{"formula": "NH9CoC2P2O7 (P-1, Z = 2, 293 K, diffraction)", "source": "lab-measured", "unit cell volume [Å³]": 394.8}
{"formula": "LiMn2O4 (Fd-3m, 56 atoms per cell, diffraction)", "source": "lab-measured", "unit cell volume [Å³]": 558.7}
{"formula": "MoSi2 (C11b, I4/mmm, Z = 2)", "source": "lab-measured", "unit cell volume [Å³]": 79.68}
{"formula": "Nb3Al (Pm-3n, Z = 2)", "source": "lab-measured", "unit cell volume [Å³]": 140.4}